We ran r²SCAN on Ba2Pt6SnP in C2/m, no. 12 and found that its energy above hull is 47 meV/atom, its cohesive energy is 5.27 eV/atom, its states at Fermi level is 0.32 per eV per atom, its unenhanced Sommerfeld coefficient is 7.5 mJ/(mol K²), its density is 11.92 g/cm³ and its formation energy with spin-orbit coupling is -0.742 eV/atom.

We ran r²SCAN on CdGaAsS in R3m, no. 160 and found that its lowest optical phonon at the zone centre (negative if imaginary) is 55.43 cm⁻¹, its mean linear thermal expansion coefficient at 300 K is 6.123 10⁻⁶/K, its thermal expansion coefficient across the c axis at 300 K is 6.308 10⁻⁶/K, its thermal expansion coefficient along the c axis at 300 K is 5.753 10⁻⁶/K, its mean Grüneisen parameter at 300 K is 0.756 and its heat capacity at constant pressure at 300 K is 93.00 J/(mol K).

We ran r²SCAN on Ti2Co5AlB2 in P4/mbm, no. 127 and found that its energy above hull is 41 meV/atom, its cohesive energy is 5.43 eV/atom, its states at Fermi level is 0.41 per eV per atom, its unenhanced Sommerfeld coefficient is 9.6 mJ/(mol K²) and its density is 6.99 g/cm³.

When AuAl with Ag on 1 of 12 Au sites and Zn on 4 of 12 Al sites is calculated with r²SCAN, the volume change on forming from the elements is 3.29 %, the heat of formation is -0.333 eV/atom and the energy above competing phases is 0.0038 eV/atom.

We ran PBEsol+DMFT on TaNbWMo in P4mm, no. 99 and found that its electronic heat capacity coefficient γ is 5.448 mJ/(mol K²).

We ran r²SCAN on Pd4Au3Sb in I4/mmm, no. 139 and found that its energy above hull is 40 meV/atom, its cohesive energy is 3.87 eV/atom, its states at Fermi level is 0.33 per eV per atom, its unenhanced Sommerfeld coefficient is 6.32 mJ/(mol K²), its density is 14.2 g/cm³ and its formation energy with spin-orbit coupling is -0.220 eV/atom.

When GaAlSe3 in Cc, no. 9 is calculated with r²SCAN+rVV10, the vibrational entropy (50 K) is 22.0 J/(mol K), the vibrational entropy (100 K) is 60.5 J/(mol K), the vibrational entropy (200 K) is 123.5 J/(mol K), the vibrational entropy (298 K) is 167.5 J/(mol K), the vibrational entropy (600 K) is 250.5 J/(mol K) and the vibrational entropy (1000 K) is 313.5 J/(mol K).

When La2OsRhAs2O2 in P-4m2, no. 115 is calculated with r²SCAN, the energy above hull is 0.0 meV/atom, the cohesive energy is 6.17 eV/atom, the states at Fermi level is 0.16 per eV per atom, the unenhanced Sommerfeld coefficient is 3.12 mJ/(mol K²), the density is 8.58 g/cm³ and the formation energy with spin-orbit coupling is -2.062 eV/atom.

We ran r²SCAN on Sr2LaPt9 in R-3m, no. 166 and found that its energy above hull is 12 meV/atom, its cohesive energy is 5.76 eV/atom, its states at Fermi level is 0.61 per eV per atom, its unenhanced Sommerfeld coefficient is 17.2 mJ/(mol K²), its density is 14.88 g/cm³ and its formation energy with spin-orbit coupling is -0.844 eV/atom.

We ran r²SCAN+U on MnGaAlO4 in Cmcm and found that its vibrational entropy (50 K) is 5.6 J/(mol K), its vibrational entropy (100 K) is 26.6 J/(mol K), its vibrational entropy (200 K) is 77.0 J/(mol K), its vibrational entropy (298 K) is 121.8 J/(mol K), its vibrational entropy (600 K) is 223.3 J/(mol K) and its vibrational entropy (1000 K) is 308.0 J/(mol K).

We ran r²SCAN on Ni2AuSn4 in R-3m and found that its isochoric heat capacity (50 K) is 70.7 J/(mol K), its isochoric heat capacity (100 K) is 130.2 J/(mol K), its isochoric heat capacity (200 K) is 161.0 J/(mol K), its isochoric heat capacity (298 K) is 168.0 J/(mol K), its isochoric heat capacity (600 K) is 172.9 J/(mol K) and its isochoric heat capacity (1000 K) is 174.3 J/(mol K).

When Cr4AlGeC2 in P-6m2, no. 187 is calculated with PBEsol+DMFT, the electronic heat capacity coefficient γ is 21.168 mJ/(mol K²).

When Mg4ZnSe5 in R3m is calculated with r²SCAN+rVV10, the vibrational entropy (50 K) is 43 J/(mol K), the vibrational entropy (100 K) is 117 J/(mol K), the vibrational entropy (200 K) is 242 J/(mol K), the vibrational entropy (298 K) is 330 J/(mol K), the vibrational entropy (600 K) is 497 J/(mol K) and the vibrational entropy (1000 K) is 623 J/(mol K).

We ran r²SCAN on Ba-I and found that its mean linear thermal expansion coefficient at 300 K is 19.61 10⁻⁶/K, its mean Grüneisen parameter at 300 K is 0.765, its heat capacity at constant pressure at 300 K is 26.09 J/(mol K) and its entropy at 298.15 K is 63.20 J/(mol K). Experiment gives it a linear thermal expansion coefficient of 20.6 10⁻⁶/K (298 K, CRC Handbook value), a Grüneisen parameter of 0.9 (bcc), a heat capacity of 28.07 J/(mol K) (bcc, 298 K) and a standard entropy of 62.8 J/(mol K) (bcc, 298 K).

When Pt4Ni5 in I4/mmm, no. 139 is calculated with PBEsol+DMFT, the electronic heat capacity coefficient γ is 73.656 mJ/(mol K²).

When PdF3 in R-3c, no. 167 is calculated with PBEsol+DMFT, the electronic heat capacity coefficient γ is 12.308 mJ/(mol K²).

We ran r²SCAN on Sr2Mg5In5 in Pmmm, no. 47 and found that its energy above hull is 86 meV/atom, its cohesive energy is 2.28 eV/atom, its states at Fermi level is 0.38 per eV per atom, its unenhanced Sommerfeld coefficient is 10.7 mJ/(mol K²) and its density is 4.41 g/cm³.

When CdSb2 in P-3m1, no. 164 is calculated with r²SCAN+rVV10, the energy above hull is 108 meV/atom, the cohesive energy is 2.25 eV/atom, the states at Fermi level is 0.41 per eV per atom, the unenhanced Sommerfeld coefficient is 2.91 mJ/(mol K²), the density is 7.13 g/cm³ and the formation energy with spin-orbit coupling is 0.055 eV/atom.

When Ho5Mg24 in I-43m, no. 217 is calculated with r²SCAN, the energy above hull is 4 meV/atom, the states at Fermi level is 0.61 per eV per atom, the unenhanced Sommerfeld coefficient is 41.5 mJ/(mol K²) and the density is 3.32 g/cm³.

We ran PBEsol+DMFT on HfTiRu in Cmcm, no. 63 and found that its electronic heat capacity coefficient γ is 7.560 mJ/(mol K²).

When VWIr2 in Cmmm, no. 65 is calculated with PBEsol+DMFT, the electronic heat capacity coefficient γ is 8.500 mJ/(mol K²).

We ran r²SCAN+rVV10 on KMnSb in P4/nmm, no. 129 and found that its vibrational entropy (50 K) is 16.2 J/(mol K), its vibrational entropy (100 K) is 47.4 J/(mol K), its vibrational entropy (200 K) is 92.1 J/(mol K), its vibrational entropy (298 K) is 120.6 J/(mol K), its vibrational entropy (600 K) is 171.9 J/(mol K) and its vibrational entropy (1000 K) is 210.0 J/(mol K).

We ran r²SCAN+rVV10 on TlCuAsSe3 in P2_1/m, no. 11 and found that its energy above hull is 49 meV/atom, its cohesive energy is 3.15 eV/atom, its states at Fermi level is 0.40 per eV per atom, its unenhanced Sommerfeld coefficient is 5.70 mJ/(mol K²), its density is 6.69 g/cm³ and its formation energy with spin-orbit coupling is -0.184 eV/atom.

When antifluorite Mg2Ge in Fm-3m is calculated with GGA-PBEsol, the mean linear thermal expansion coefficient at 300 K is 15.38 10⁻⁶/K, the mean Grüneisen parameter at 300 K is 1.376, the heat capacity at constant pressure at 300 K is 70.68 J/(mol K) and the entropy at 298.15 K is 89.10 J/(mol K). Measurements on it find a linear thermal expansion coefficient of 15 10⁻⁶/K (300 K, quoted from Chung et al.), a Grüneisen parameter of 1.38 (high-temperature value, thermal expansion), a heat capacity of 16.62 cal/(mol K) (298 K) and a standard entropy of 86.7 J/(mol K) (298 K).

We ran r²SCAN on V2GaGe2 in Cmce and found that its energy above hull is 65 meV/atom, its cohesive energy is 4.22 eV/atom, its states at Fermi level is 0.53 per eV per atom, its unenhanced Sommerfeld coefficient is 6.25 mJ/(mol K²) and its density is 7.02 g/cm³.

When KPu4Cl12 in Im-3 is calculated with r²SCAN+rVV10, the energy above hull is 97 meV/atom, the cohesive energy is 4.25 eV/atom, the states at Fermi level is 0.54 per eV per atom, the unenhanced Sommerfeld coefficient is 21.8 mJ/(mol K²), the density is 4.36 g/cm³ and the formation energy with spin-orbit coupling is -2.361 eV/atom.

We ran r²SCAN+U on TiVO3 in R-3, no. 148 and found that its vibrational entropy (50 K) is 2.0 J/(mol K), its vibrational entropy (100 K) is 12.5 J/(mol K), its vibrational entropy (200 K) is 47.0 J/(mol K), its vibrational entropy (298 K) is 80.0 J/(mol K), its vibrational entropy (600 K) is 154.5 J/(mol K) and its vibrational entropy (1000 K) is 215.0 J/(mol K).

We ran r²SCAN on La4Pt3Au5 in Pm and found that its energy above hull is 1 meV/atom, its cohesive energy is 5.16 eV/atom, its states at Fermi level is 0.44 per eV per atom, its unenhanced Sommerfeld coefficient is 12.5 mJ/(mol K²), its density is 12.81 g/cm³ and its formation energy with spin-orbit coupling is -0.980 eV/atom.

We ran r²SCAN on MoMnIr6 in P4/mmm and found that its energy above hull is 0.0 meV/atom, its cohesive energy is 6.78 eV/atom, its states at Fermi level is 0.60 per eV per atom, its unenhanced Sommerfeld coefficient is 11.36 mJ/(mol K²), its density is 19.04 g/cm³ and its formation energy with spin-orbit coupling is -0.325 eV/atom.

When ScIr3B4 in P6_3/m, no. 176 is calculated with r²SCAN, the energy above hull is 0.0 meV/atom, the cohesive energy is 6.90 eV/atom, the states at Fermi level is 0.11 per eV per atom, the unenhanced Sommerfeld coefficient is 2.08 mJ/(mol K²), the density is 12.84 g/cm³ and the formation energy with spin-orbit coupling is -0.617 eV/atom.

When La8CoSn2 in C2/m, no. 12 is calculated with r²SCAN, the energy above hull is 42 meV/atom, the cohesive energy is 4.27 eV/atom, the states at Fermi level is 0.80 per eV per atom, the unenhanced Sommerfeld coefficient is 20.9 mJ/(mol K²), the density is 6.85 g/cm³ and the formation energy with spin-orbit coupling is -0.390 eV/atom.

When RuRh in Pmmn, no. 59 (on the lattice of RuPt) is calculated with PBEsol+DMFT, the electronic heat capacity coefficient γ is 6.832 mJ/(mol K²).